First-principles data

Q: What does MACE-MPA-0 (machine-learned potential) give for CdZn2STe2 in I-4m2?
A: The VRH shear modulus G is 17.40 GPa, the polycrystalline Young's modulus (Hill) is 46.23 GPa, the C11 is 73.64 GPa, the C12 is 20.92 GPa, the C13 is 38.33 GPa and the C33 is 62.00 GPa.

Q: What does r2SCAN give for the point defect K_i in melt-quenched amorphous Si2N2O (site average, Fermi energy at the valence-band edge, relative to body-centred cubic potassium) (remark: the same calculation in HSE06 failed its lab check in oxides; a learned potential made the glass)?
A: The formation energy in charge state +1 is -3.14 eV and the formation energy in charge state 0 is -0.29 eV.

Task: estimate the HSE06 result for the point defect Zr_In in c-indium sesquioxide (24d: 0.28, 0, 0.25) (remark: further charges may be stable).
Answer: ε(+/0) − Ev 2.57 eV and Ec − ε(+/0) 0.03 eV

Q: What does r2SCAN give for CrB-type titanium monoboride?
A: The shear modulus of elasticity is 203 GPa, the modulus of elasticity in tension is 463 GPa, the lateral contraction ratio ν is 0.14, the volumetric mass density is 4.60 g/cm3, the B is 215 GPa and the universal anisotropic index is 0.11.
Experimentally, TiB (Pnma) has a Young's modulus of 467 GPa (whisker) and a density of 4.5 g/cm³.

Task: estimate the r2SCAN result for Ta3WRu in No. 63.
Answer: imaginary dielectric function ε2 (interband only) at 0.5 eV 47, imaginary dielectric function ε2 (interband only) at 0.75 eV 33, imaginary dielectric function ε2 (interband only) at 1 eV 31, imaginary dielectric function ε2 (interband only) at 1.25 eV 36, imaginary dielectric function ε2 (interband only) at 1.5 eV 43 and imaginary dielectric function ε2 (interband only) at 2 eV 38

Task: estimate the r2SCAN result for Mg2TiIr5B2 in No. 127.
Answer: volumetric mass density 13.61 g/cm3, energy above the convex hull of competing phases 8 meV per atom, E_coh 6.25 eV per atom and DOS at the Fermi level 0.21 per eV per atom

Q: What does HSE06 give for migration of the Mn interstitial in tungsten(IV) sulfide in No. 194 (bulk 2H, 2+ charge state, unpaired electrons: 5)?
A: The migration energy in the (0 0 1) plane is 0.84 eV.

Task: estimate the r2SCAN result for Sb6O13 in Imm2.
Answer: average Bader charge of Sb 2.77 e and average Bader charge of O -1.28 e

Q: What does r2SCAN give for CaAgAs in No. 129?
A: The m* of holes parallel to the (001) plane is 0.19 mₑ and the hole eff. mass (c direction) is 0.76 mₑ.

Q: What does r2SCAN give for ordered KSbS0.5Se1.5 in No. 1 (at 2 GPa)?
A: The calculated lowest direct bandgap is 1.313 eV.

Q: What does r2SCAN give for WFeRu2 in No. 123?
A: The max. atomic-sphere spin moment ms is 2.67 μ_B.

Task: estimate the r2SCAN result for Ta4NbMn in No. 123.
Answer: zz component of the Nb electric-field-gradient tensor in its principal axis system 3.40 ×10²¹ V/m², EFG asymmetry parameter η at the Nb site 0.00, size of the Nb NMR quadrupolar coupling CQ 26.3 MHz, highest-frequency Nb NQR line 4.38 MHz, zz component of the Mn electric-field-gradient tensor in its principal axis system -3.02 ×10²¹ V/m² and EFG asymmetry parameter η at the Mn site 0.00

Q: What does MACE-MPA-0 (machine-learned potential) give for FeSi-type PtAl (remark: without LO-TO splitting)?
A: The highest Γ-point phonon frequency is 304 1/cm.

Task: estimate the r2SCAN result for Cu2AlS3 in Cc.
Answer: elastic constant C44 21.4 GPa, elastic constant C55 28.0 GPa, elastic constant C66 36.2 GPa, elastic constant C15 11.2 GPa, elastic constant C25 -12.6 GPa and elastic constant C35 -2.9 GPa

Q: What does r2SCAN give for La2Pd5Zn4 in No. 69?
A: The width of the hyperbolic frequency range is 0.00 eV and the ⟨ε2^inter⟩ (800–2500 nm) is 40.

Task: estimate the r2SCAN result for CaIr(BO3)2 in R-3.
Answer: zz component of the O electric-field-gradient tensor in its principal axis system 8.97 ×10²¹ V/m², EFG asymmetry parameter η at the O site 0.81, size of the O NMR quadrupolar coupling CQ 5.55 MHz and highest-frequency O NQR line 1.51 MHz

Q: What does r2SCAN give for ordered AgTaSe2.5S0.5 in No. 8 (+2% uniaxial strain parallel to [010])?
A: The lattice parameter a is 14.64 Å, the b lattice parameter is 3.586 Å, the length of lattice vector c is 8.090 Å, the volumetric mass density is 7.856 g/cm3, the mean NN distance is 2.591 Å and the shortest bond length from S to its first coordination sphere is 2.555 Å.

Q: What does r²SCAN+U give for Sr3Fe2Ge3O12 in No. 230?
A: The magnetization M is 0.00 μB per atom.

Q: What does r²SCAN with spin–orbit coupling give for electron transport in t-barium tin tetrafluoride?
A: The thermoelectric power (TEP) at 900 K with doping of 1e+18 per cubic centimetre is -666 uV/K, the thermoelectric power (TEP) at 900 K with doping of 1e+19 per cubic centimetre is -467 uV/K, the thermoelectric power (TEP) at 900 K with doping of 1e+20 per cubic centimetre is -269 uV/K and the thermoelectric power (TEP) at 900 K with doping of 1e+21 per cubic centimetre is -84 uV/K.

Task: estimate the r²SCAN+rVV10 result for an AgCdInSe3(010) slab in No. 8 (outermost layer AgCdInSe3, subsurface AgCdInSe3, from the bulk band edges).
Answer: surface electron affinity (EA) 5.22 eV

Task: estimate the HSE06 result for the point defect F_O in melt-quenched amorphous HfSiO4 (mean value for the sites sampled) (remark: this method missed its lab check; a learned potential made the glass; only 1 of 6 sites gave a value).
Answer: 0 → -1 charge transition level above the valence band top, atoms fixed in the relaxed structure of charge state 0 5.91 eV and E_CBM − ε_vert(0→-1) 0.13 eV

Q: What does r2SCAN give for thorium diarsenide in No. 62 (remark: metallic, and in good metals electrons carry most of the heat)?
A: The K/μ is 1.68, the longitudinal acoustic velocity is 4.42 km s⁻¹, the vt is 2.55 km s⁻¹, the vm is 2.83 km s⁻¹, the characteristic Debye temperature Θ is 291 K and the minimum phonon thermal conductivity is 0.63 W/m-K.

Task: estimate the r²SCAN+rVV10 with HSE06 band edges result for Zn vacancy in ZnIn2TeSe3 in P1.
Answer: ε(−/2−) − Ev 0.96 eV and Ec − ε(−/2−) 0.70 eV

Q: What does r2SCAN give for orthorhombic perovskite PrRhO3?
A: The E_f is -2.35 eV per atom.
In the lab, it shows a formation enthalpy of -1176 kJ/mol (extrapolated from measurements at 875 to 1,325 K, at 298 K, from a solid-state electrochemical cell).

Q: What does PET-OMAD-S (machine-learned potential) give for tantalum monophosphide in No. 109 (+1.6% uniaxial strain parallel to [110])?
A: The energy difference ΔE with respect to the unstrained lattice is 4.632 meV per atom and the stress along the uniaxial loading direction (positive for tension) is 5.841 GPa.

Q: What does r²SCAN+rVV10 give for Be(0001) in contact with Ta-terminated ε-Fe2N-structured Ta2N(0001) (remark: this method failed its lab check)?
A: The reversible work per unit area to separate the interface into two free surfaces is 4.84 J m⁻², the work of adhesion (capped at twice the metal surface energy) is 3.99 J m⁻² and the contact angle θ is 0 deg.

Task: estimate the r2SCAN result for La3PtAg in No. 12.
Answer: net spin moment μS from a spin-orbit calculation 0.18 μB per formula unit

Task: estimate the r²SCAN+rVV10 shifted to the HSE06 gap result for C18H48Ge5 in No. 146.
Answer: long-wavelength index of refraction 1.70, electronic part of the relative permittivity (εel) 2.88, refractive index at 589 nm 1.73, Δn(λ → ∞) 0.001, birefringence at 589 nm 0.000 and Abbe no. 34

Q: What does r²SCAN with the coupling to phonons give for anti-CdI2-type Ti2O in P-3m1?
A: The γ (r2SCAN, with SOC correction if any) is 2.72 mJ/(mol K²).

Q: What does r²SCAN with spin–orbit coupling give for electron transport in YAgZnF6 in No. 163?
A: The thermoelectric power (TEP) at 900 K with doping of 1e+18 per cubic centimetre is -561 uV/K, the thermoelectric power (TEP) at 900 K with doping of 1e+19 per cubic centimetre is -364 uV/K and the thermoelectric power (TEP) at 900 K with doping of 1e+20 per cubic centimetre is -180 uV/K.

Task: estimate the r2SCAN result for Co8N in No. 225.
Answer: elastic constant C11 321 GPa, elastic constant C12 171 GPa and elastic constant C44 122 GPa

Q: What does MS2 give for NbNi in No. 123?
A: The density of states within about 0.2 eV of the Fermi energy is 0.886 states/eV per atom and the avg. Fermi velocity vF is 4.472 10⁵ m/s.